Simulation summary

Compound  Symmetry  Case  Functional  Result  measured
MnH2C6O4S  C2/c  -  r2SCAN+rVV10  volume 12 Å³ per atom  volume 12.57 Å³/atom (296 K, diffraction)
SnZn$_{3}$Cs$_{2}$As$_{4}$  C222  -  r2SCAN+rVV10  energy above hull 8 meV/atom; cohesive energy 2.69 eV/atom; density 5.49 g/cm³; formation energy with spin-orbit coupling -0.461 eV/atom  -
PtZrP  P$\bar{6}$m2  -  r2SCAN  reflectance (450 nm) 47 %; reflectance (550 nm) 48 %; reflectance (633 nm) 48 %; reflectance (650 nm) 47 %  -
ScSbTe$_{3}$  R3m  temperature: 300  Boltzmann equation in PET-MAD, on a structure that the potential relaxed and DFT didn't  mean lattice thermal conductivity at 300 K by the Boltzmann equation in a learned potential 1.82 W/(m K); lattice thermal conductivity in its best direction at 300 K by the Boltzmann equation in a learned potential 2.40 W/(m K); lattice thermal conductivity in its worst direction at 300 K by the Boltzmann equation in a learned potential 0.65 W/(m K); ratio of the best direction's lattice thermal conductivity to the worst's at 300 K by the Boltzmann equation in a learned potential 3.68; mean lattice thermal conductivity with one isotope of each element at 300 K by the Boltzmann equation in a learned potential 1.83 W/(m K); mean width of the phonons, as a share of their frequency, at 300 K by the Boltzmann equation in a learned potential 2.64 %  -